formula, symmetry, system, theory, remark, result, expt.
CrPaSiO6, No. 163, -, r2SCAN+U, -, E_above_hull 321 meV per atom; density 7.08 g/cc; SOC-corrected formation energy -2.934 eV per atom, -
Fr2NpF6, P-3m1, -, r2SCAN+U, -, number of electrons in occupied 6d states per Np atom 1.2; normalized first moment of the occupied Np 6d projected density of states about the VBM -4.41 eV; number of electrons in occupied 5f states per Np atom 3.7; normalized first moment of the occupied Np 5f projected density of states about the VBM -0.83 eV; number of electrons in occupied 2p states per F atom 5.5; normalized first moment of the occupied F 2p projected density of states about the VBM -3.54 eV, -
Mg3VO4, No. 65, -, r2SCAN+U, -, E_above_hull 6 meV per atom; density 4.10 g/cc, -
Ni2SnP, Pnma, -, r2SCAN, -, formation energy per atom -0.40 eV per atom, -
Gd3ZnAlS7, P63, -, r2SCAN, -, number of electrons in occupied 3p states per S atom 4.8; normalized first moment of the occupied S 3p projected density of states about the VBM -2.04 eV, -
SrAu2(SO4)4, No. 70, -, r2SCAN, -, E_above_hull 0.0 meV per atom; crystal binding energy relative to isolated atoms 4.23 eV per atom; density 3.86 g/cc; SOC-corrected formation energy -1.372 eV per atom, -
CH3LiO3, No. 33, -, r2SCAN+rVV10, -, E_above_hull 68 meV per atom; crystal binding energy relative to isolated atoms 4.41 eV per atom; density 1.59 g/cc, -
Y3Pd2, P4/mbm, -, r2SCAN, -, width of the energy range where the principal components of Re ε differ in sign 0.00 eV; absorptive part ε_2 of the interband dielectric function averaged from 800 to 2500 nm 42, -
ordered SnSe0.25S0.75, No. 31, -, r2SCAN+rVV10, -, electric field gradient (EFG) V_zz at selenium nuclei 3.85 ×10²¹ V/m²; η of the EFG at Se 0.04, -
Si-I, -, Co_{i} defect, HSE06, another spin is within 0.1 eV, M_tot (q = 0) 1 Bohr magnetons, -
CaIn8, No. 139, -, r2SCAN, -, "resistivity × MFP, worst axis 14.3 ×10⁻¹⁶ Ω m²", -
WInO4, No. 65, "neutral In_{W} defect, 24-atom cell", HSE06, "doubtful: the average over energy may be far from the value at the Fermi level itself, and can even change the other way", DOS near E_F (about ±0.4 eV) 0.118 states/eV per atom, -
Ba3Mn2V4O14F2, No. 12, -, r2SCAN+U, -, band-gap shift per unit pressure -65.1 meV/GPa; theoretical band gap volume deformation potential 3.58 eV; theoretical hydrostatic deformation potential of the lowest direct gap (dE/d ln V) 3.58 eV; d ln μ/d ln V of the magnetic moment μ 0.04; K 55.0 GPa, -
AgGaS2, No. 33, Mg_{Ga} defect, HSE06, further charges may be stable, charge-state transition level (+/-) referenced to the VBM 0.16 eV; charge-state transition level (+/-) under the CBM 2.22 eV, -
Cd5HgS4Se2, P3m1, -, HSE06, -, a-axis length 4.236 Å; lattice constant c 20.70 Å; density 5.413 g/cc; mean nearest-neighbour (NN) spacing 2.573 Å, -
Zn3P2S8, No. 118, -, r2SCAN0, -, theoretical E_g 4.47 eV, band gap 3.12 eV (optical)
Na2NiIO6, No. 12, -, r2SCAN, -, DOS(E_F) 0.48 per eV per atom, -
ZnThN2, No. 62, -, HSE06, -, theoretical direct band gap 1.81 eV; density 9.89 g/cc; energy relative to competing phases -9 meV per atom, -
VF2Cl2, No. 13, at 4.5 GPa, r2SCAN+D3(BJ), -, lowest q = 0 optical phonon frequency ν_opt (minus sign if imaginary) 89.27 cm-1, -
ordered Ba0.75Sr0.25Y2CuO5, No. 6, -, r2SCAN+U, -, number of electrons in occupied 2p states per O atom 5.1; normalized first moment of the occupied O 2p projected density of states about the VBM -2.06 eV, -
Sc2HfAl9, No. 123, -, r2SCAN, -, resistivity temperature coefficient α at 300 K 0.40 % per K; specific electrical resistance at 77 K 0.84 micro-ohm cm; 300 K resistivity of a 8 nm line along the most conductive of the three axes 30 micro-ohm cm; current-weighted MFP at 300 K 17 nm; Drude scattering time τ at 300 K 17 fs; κ_el at 300 K from the Wiedemann–Franz relation 78 W/(m·K), -
Co5Rh, No. 65, -, r2SCAN, -, mean net atomic charge of Co from Bader analysis 0.11 e; mean net atomic charge of Rh from Bader analysis -0.57 e, -
Cu4AgIn, No. 216, -, r2SCAN, -, shear modulus μ 33.5 GPa; elastic modulus (E) 92.1 GPa; lateral contraction ratio ν 0.38; density 9.38 g/cc; K 124 GPa; A_U 0.33, -
ScRhCuSi2, I-4m2, -, r2SCAN, -, V/N 14.9 A^3/atom, -
Sr5MoN5, No. 12, -, Boltzmann equation in r2SCAN+rVV10, -, "off-diagonal share of the lattice thermal conductivity at 300 K from r2SCAN Boltzmann transport 11.75 %; highest-to-lowest directional ratio of lattice thermal conductivity κ_l at 300 K obtained by solving the BTE with r2SCAN force constants 1.76; κ_lat along the lowest-conductivity axis (T = 300 K, BTE, r²SCAN) 1.48 W/(m·K); average phonon linewidth-to-frequency ratio at 300 K from the Boltzmann transport equation with r2SCAN 3.33 %; average lattice thermal conductivity at 300 K (r2SCAN+rVV10) 2.19 W/(m·K)", -
Sr2Sc2Bi2P, No. 139, -, r2SCAN+rVV10, -, mean Sr Bader volume 22.4 Å^3; mean Sc Bader volume 12.7 Å^3; mean Bi Bader volume 55.1 Å^3; mean P Bader volume 28.6 Å^3, -
RbK3I4Br2Cl2, P1, -, r2SCAN, -, polycrystalline shear wave velocity 1.091 km s⁻¹; Debye temperature from elastic constants 106.2 K, -
hexagonal LaBr3, No. 176, -, PBE0, -, formation energy per atom -2.27 eV per atom, formation enthalpy -907.09 kJ/mol (298 K)
VIr2Rh, No. 123, +2% biaxial strain in the (110) plane, PET-OMAD-S (machine-learned potential), -, lowest q = 0 optical phonon frequency ν_opt (minus sign if imaginary) 90.70 cm-1, -
non-crystalline In17Sn9Se74, -, -, r2SCAN with HSE06's shift, "a learned potential made the glass; this method failed a lab check: Tauc gap, between like materials", theoretical optical band gap E_g from the Tauc plot 1.072 eV, -
Al-doped WSi2(110)/Si(111) interface (Al on Si site), -, 0.49×10¹⁴ per cm², r2SCAN, the contact is strongly strained; an idealized interface; this method failed its lab check, segregation energy from bulk Si -1.31 eV; dopant energy at the interface relative to that in bulk WSi2 -0.42 eV, -
Sn2O(CN2), No. 56, Sb_{Sn} defect, HSE06, further charges may be stable, charge-state transition level (+/3-) referenced to the VBM 1.47 eV; charge-state transition level (+/3-) under the CBM 0.52 eV, -